Calculated properties

cubic Zn3AgRb4F12 (space group Im-3m, No. 229)
functional: DFT (r2SCAN)
number of electrons in occupied 4p states per Rb atom: 6.0
band center ε_4p − EF of occupied Rb states: -8.52 eV
number of electrons in occupied 4d states per Ag atom: 9.4
band center ε_4d − EF of occupied Ag states: -2.52 eV
number of electrons in occupied 3d states per Zn atom: 9.9
band center ε_3d − EF of occupied Zn states: -4.25 eV

tetragonal thorium oxyselenide (ThOSe) (space group P4/nmm, No. 129)
functional: r2SCAN+SOC
remark: The undoped crystal's own electrons and holes change the coefficient by 10 μV/K or more up to 10¹⁸ per cm³ at 900 K, and the second set's often at heavier doping and lower temperature too. Those values hang on the gap, and on giving electrons and holes the same relaxation time. r2SCAN usually makes a gap too narrow. HSE06 gives these bands a gap of 1.36 eV
Seebeck coefficient at zero doping and T = 600 K: -60 uV/K
Seebeck coefficient at zero doping and T = 900 K: -72 uV/K

monoclinic OsNaH2Cl8 (space group C2/m, No. 12)
functional: r2SCAN+rVV10
shortest H–Cl bond length: 1.30 Å
shortest Os–Cl bond length: 2.30 Å
shortest Na–Cl bond length: 2.75 Å

triclinic nickel titanate (NiTiO3) (space group P1, No. 1)
functional: r2SCAN+U
μ0M: 0.077 T
observed: NiTiO3 (R-3): saturation moment per atom 0.446 μB (in a saturating field, 1.5 K, pulsed-field magnetisation)

orthorhombic Ni6CoV (space group Amm2, No. 38)
functional: DFT (r2SCAN)
magnetic moment: 0.4 μB/atom

orthorhombic Pt3Pd2Fe4 (space group Fmm2, No. 42)
functional: DFT (r2SCAN)
remark: doubtful: the cells may differ in a second way, such as a distortion that only some of them made, so their differences needn't come from the stated change
magnetic moment: 1.6 μB/atom

tetragonal Al6PdCa (space group P4/mmm, No. 123)
functional: DFT (r2SCAN)
C11: 144 GPa
C12: 27.3 GPa
C13: 65.8 GPa
C33: 129 GPa
C44: 48.2 GPa
C66: 36.0 GPa

orthorhombic titanium trisulfide (TiS3) (space group Cmcm, No. 63)
functional: r2SCAN+rVV10 shifted to the HSE06 gap
theoretical absorption onset relative to the band gap: 0.62 eV
energy at which direct absorption first reaches 10 per micrometre: 1.81 eV
ideal solar cell efficiency for a 0.5 μm thick absorber with direct absorption only: 17.5 %

Ba2Cr2OSe2F2 (space group I4/mmm)
functional: hybrid DFT (HSE06)
remark: not the ground state
magnetic moment: 0.9 μB/atom

trigonal CrScCu2O4 (space group P-3m1, No. 164)
functional: r2SCAN+U
T_Curie: 41 K
mean-field critical temperature: 92 K
TCW: 92 K
spin wave (SW) bandwidth WSW: 24 meV

K2Mn3S4 (space group P2/c)
functional: DFT (r2SCAN)
TCW: -1770 K

monoclinic Pt3RhTi4 (space group Pm, No. 6)
functional: DFT (r2SCAN)
lightness (L*): 77
CIE 1976 a* coordinate: 2
yellowness (b*): -2
CIELAB chroma C*: 3